Calculated properties

| compound | space group | system | functional | mean atomic volume [Å³ per atom] | measured |
|---|---|---|---|---|---|
| Ti3Mn2Ru | P4/mmm, no. 123 | - | PET-OMat-S (machine-learned potential) | 13.7 | - |
| Mo3Ni | Pm-3n, no. 223 | - | PBEsol | 14.1 | - |
| lanthanum(III) telluride (La2Te3) | Fddd, no. 70 | - | PET-OMat-S (machine-learned potential) | 42.0 | - |
| TaAlB4 | P6/mmm, no. 191 | - | PBEsol | 8.8 | - |
| InAl2NP2 | Imm2 | -1.5% biaxial strain in the (001) plane | PBEsol | 17.9 | - |
| MgCuAgAu | F-43m, no. 216 | - | r2SCAN | 15.8 | - |
| Na2LuScTe4 | P2/m, no. 10 | - | PET-OMat-S (machine-learned potential) | 30.3 | - |
| K2Mg4SiAs2 | I4/mmm, no. 139 | - | r2SCAN | 24.8 | - |
| SrSb2O(BO3)2 | P63/m, no. 176 | - | r2SCAN+rVV10 | 13.0 | - |
| Ag2PdAl3 | P3m1, no. 156 | - | r2SCAN | 16.0 | - |
| La3FeRu2Co6 | C2/m, no. 12 | - | r2SCAN+rVV10 | 18.6 | - |
| CsCl-type cobalt monosilicide | Pm-3m, no. 221 | -1.5% biaxial strain in the (001) plane | WC | 10.6 | - |
| MgHfPt | P4/nmm, no. 129 | - | r2SCAN | 18.8 | - |
| MnIr4CuGa2 | P4/mmm, no. 123 | - | r2SCAN | 13.5 | - |
| Lu3SnC | Pm-3m, no. 221 | - | r2SCAN | 21.3 | - |
| BiAsO3 | Cc, no. 9 | - | HSEsol | 17.0 | - |
| Mg2ZnTe3 | Cc, no. 9 | - | r2SCAN+rVV10 | 31.6 | - |
| K2TlAsBr6 | R3, no. 146 | - | r2SCAN+rVV10 | 35.0 | - |
| C9H17CoN6 | P-1, no. 2 | - | r2SCAN+rVV10 | 8.8 | - |
| Ir2CuZn | P4mm, no. 99 | - | LDA | 13.0 | - |
| ordered In0.75Ga0.25As0.75Sb0.25 | Pm, no. 6 | +1.5% uniaxial strain along [001] | r2SCAN | 28.9 | - |
| Rb2CrF5 | P4/mmm | +1.5% biaxial strain in the (001) plane | HSE06 | 19.9 | unstrained Rb2CrF5 (Pnma): volume = 16.11 Å³/atom (diffraction) |
| Zr3B2 | P4/mbm | - | HSE06 | 15.1 | - |
| Ru2FeGa | P4/mmm, no. 123 | - | r2SCAN | 13.2 | - |